HSE12s predicts that FeNi2W (P4/mmm, tetragonal) has a calculated band-gap energy of 0.00 eV. DFT-r2SCAN gives neutral V_Ag in thenardite-type Ag2SO4 (μ_Ag at the Ag-rich limit) a formation energy before geometry optimization of 1.09 eV. DFT-r2SCAN predicts that Be4SiC3 (R-3m) has a modulus of rigidity (G) of 197 GPa and a Young's modulus of elasticity of 457 GPa. r2SCAN+U shifted to the HSE06 gap gives Ac2MnInO6 (C2/m, monoclinic) a calculated absorption onset relative to the band gap of 0.59 eV, an energy at which direct absorption first reaches 10 per micrometre of 3.01 eV, a 589 nm absorption coefficient due to k-conserving transitions of 0.00 per μm and an ideal solar cell efficiency for a 0.5 μm thick absorber with direct absorption only of 4.1 %. DFT-PBEsol predicts that ordered Cd0.6Zn0.4Se (Imm2, orthorhombic) has a volume of 25.7 A^3/atom. r2SCAN+rVV10 shifted to the HSE06 gap predicts that C4H8CuN4O8 (C2/c, monoclinic) has an energy at which direct absorption first reaches 1 per micrometre of 4.11 eV, a calculated absorption onset relative to the band gap of 0.02 eV, an energy at which direct absorption first reaches 10 per micrometre of 6.33 eV, a 589 nm absorption coefficient due to k-conserving transitions of 0.00 per μm and an ideal solar cell efficiency for a 0.5 μm thick absorber with direct absorption only of 0.0 %. r2SCAN+rVV10 gives TiAt2 (P-3m1, trigonal) (at T = 300 K) a 50% quantile of the κ_L-weighted phonon frequency distribution for a 100 nm grain size of 39 1/cm and a 90% quantile of the κ_L-weighted phonon frequency distribution for a 100 nm grain size of 70 1/cm. DFT-HSE06 gives BeAl2S4 (Fd-3m) a calculated band-gap energy of 3.17 eV. DFT-r2SCAN gives MgRuAl (I4mm, tetragonal) an electric field gradient V_zz at Mg of -0.39 ×10²¹ V/m², an EFG asymmetry parameter η at the Mg site of 0.00, a magnitude of the Mg quadrupole coupling constant of 1.87 MHz, a highest Mg NQR frequency of 0.561 MHz, an electric field gradient V_zz at Ru of 5.54 ×10²¹ V/m² and an EFG asymmetry parameter η at the Ru site of 0.00. DFT-r2SCAN predicts that CaLa2Ru6P6 (Immm) has an interband contribution to ε_2 at 3 eV of 12 and an interband contribution to ε_2 at 5 eV of 10. r2SCAN+D4 gives CaGeO3 perovskite (Pnma, orthorhombic) an isotropic shear modulus of 118 GPa, an isotropic Young's modulus of 297 GPa, an isotropic Poisson's ratio of 0.256, an elastic modulus C11 of 346 GPa, an elastic modulus C12 of 129 GPa and an elastic modulus C13 of 116 GPa. Experimentally, it has a shear modulus of 109.5 GPa (ultrasonic interferometry with synchrotron X-rays). r2SCAN+SOC gives Sc5Bi (010) (Cmmm, orthorhombic) (13.9-Å-thick slab) a density of electronic states g(E) within roughly 0.2 eV on either side of the Fermi level of 1.969 states/eV per atom. r2SCAN + spin-orbit coupling gives BaSrBi2O6 (P21, monoclinic) (remark: The undoped crystal's own electrons and holes change the coefficient by 10 μV/K or more up to 10¹⁸ per cm³ at 600 K and up to 10¹⁹ at 900 K, and the second set's often at heavier doping and lower temperature too. Those values, of which some even have their sign reversed, hang on the gap, and on giving electrons and holes the same relaxation time. r2SCAN usually makes a gap too narrow. HSE06 gives these bands a gap of 1.00 eV) an intrinsic thermopower along the most conductive direction at 600 K of -222 μV K⁻¹, an intrinsic thermopower along the most conductive direction at 900 K of -179 μV K⁻¹, an intrinsic Seebeck coefficient along the second most conductive axis at 600 K of -15 μV K⁻¹, an intrinsic Seebeck coefficient along the second most conductive axis at 900 K of -33 μV K⁻¹, an intrinsic Seebeck coefficient along the least conductive principal axis at 600 K of -382 μV K⁻¹ and an intrinsic Seebeck coefficient along the least conductive principal axis at 900 K of -244 μV K⁻¹. DFT-r2SCAN gives TlCr3S5 (C2/m) (at 600 K) a third- to second-order force ratio F_3/F_2 in percent at classical thermal displacements of 23, a 100 × τ_4ph⁻¹/τ_total⁻¹ for heat-carrying modes of 26 and a coherences' conductivity κ_C as a percentage of total lattice thermal conductivity of 19. DFT-PBEsol predicts that LaInO3 (P63/mmc, hexagonal) (-1.2% (0001) biaxial strain) has a calculated band-gap energy of 2.20 eV. r2SCAN + spin-orbit coupling gives holes in ordered Hg0.5Cd0.5O (C2/m, monoclinic) (remark: The undoped crystal's own electrons and holes change the coefficient by 10 μV/K or more up to 10¹⁸ per cm³ at 900 K, and the second set's often at heavier doping and lower temperature too. Those values hang on the gap, and on giving electrons and holes the same relaxation time. r2SCAN usually makes a gap too narrow. HSE06 gives these bands a gap of 1.97 eV) a maximum power factor per unit relaxation time (PF/τ) at room temperature of 46 ×10¹⁰ W/(m K² s), a maximum power factor per unit relaxation time (PF/τ) at 600 K of 92 ×10¹⁰ W/(m K² s) and a maximum power factor per unit relaxation time (PF/τ) at 900 K of 120 ×10¹⁰ W/(m K² s).